Computed values

| Compound | Symmetry | System | lab value | Theory | Remark | Result |
|---|---|---|---|---|---|---|
| LiBeN2H5F4 | Pna21 | - | - | r2SCAN | - | formation energy -1.68 eV per atom |
| Al2SiO4F2 | No. 62 | - | formation enthalpy -3084 kJ/mol (topaz, powder, 298.15 K, oxide-melt solution calorimetry with ancillary data) | r2SCAN | - | formation energy -3.43 eV per atom |
| TlAg2IrCl6 | No. 148 | - | - | HSE06 | - | computed band gap 3.18 eV |
| titanium monophosphide | No. 225 | - | - | PBEsol | - | bulk modulus 148 GPa |
| wolframite-type magnesium molybdate | - | - | - | r²SCAN + spin-orbit coupling | - | valence spin splitting 0.00 meV; valence spin splitting coefficient α 0.00 eV Å; conduction spin splitting 0.00 meV; conduction spin splitting coefficient α 0.00 eV Å |
| La2MgGe2 | No. 127 | - | - | r2SCAN | - | quadrupole coupling size (Mg) 1.27 MHz; highest NQR line (Mg) 0.381 MHz; field gradient Vzz (Ge) -10.0 ×10²¹ V/m²; field gradient's asymmetry (Ge) 0.85; quadrupole coupling size (Ge) 47.5 MHz; highest NQR line (Ge) 7.43 MHz |
| Sr2Mn2CuAs2O2 | No. 119 | - | - | r2SCAN | - | bulk modulus 79 GPa |
| La3Ru3Ga | No. 63 | - | - | r2SCAN | - | nearest neighbours (Ru–Ga) 2.57 Å; nearest neighbours (Ru–Ru) 2.75 Å; nearest neighbours (La–Ru) 2.83 Å |
| TiP2O6F2 | P-3m1 | - | - | r²SCAN and r²SCAN+rVV10 | has imaginary modes | electronic permittivity 3.19; refractive index 1.79; birefringence 0.249; reflectance below the gap 0.080; electronic polarisability 13.8 Å³ per formula unit; highest polar longitudinal frequency 1297 cm-1 |
| NaHg2F5 | No. 63 | - | - | HSE06 | - | computed band gap 3.21 eV |
| Cmcm InBr(010) on Pa-3 MgSe2(100) | - | - | - | r²SCAN+rVV10 | - | work of separation 0.35 J/m²; shortest distance across 3.04 Å; interface dipole -0.32 eV |
| Ta2Co3Si | No. 194 | - | - | r2SCAN | - | plasma frequency 2.92 eV; rms Fermi velocity 2.09 ×10⁵ m/s; resistivity times mean free path 13.7 ×10⁻¹⁶ Ω m²; lowest plasma frequency 2.84 eV; highest plasma frequency 3.07 eV; resistivity times mean free path along best axis 12.5 ×10⁻¹⁶ Ω m² |
| Cr4SnS8 | No. 216 | - | - | r2SCAN | - | vibrational free energy (50 K) 45 meV/atom; vibrational free energy (100 K) 43 meV/atom; vibrational free energy (200 K) 31 meV/atom; vibrational free energy (298 K) 10 meV/atom; vibrational free energy (600 K) -96 meV/atom; vibrational free energy (1000 K) -296 meV/atom |
| UMn4Al8 | I4/mmm | - | density 5.6 g/cm³ (ThMn12 type, X-ray density) | r2SCAN | - | shear modulus 81.1 GPa; Young's modulus 192 GPa; Poisson ratio 0.18; density 5.52 g/cm³; hydrostatic bulk modulus 101 GPa; universal anisotropy index 0.26 |
| MnCo2 | No. 227 | - | - | r2SCAN | - | nearest neighbours (Co–Co) 2.35 Å; nearest neighbours (Mn–Co) 2.76 Å |
| chalcopyrite CuBSe2 | I-42d | (110) surface, 5.6 Å film | - | HISS | - | computed smallest direct gap 2.322 eV |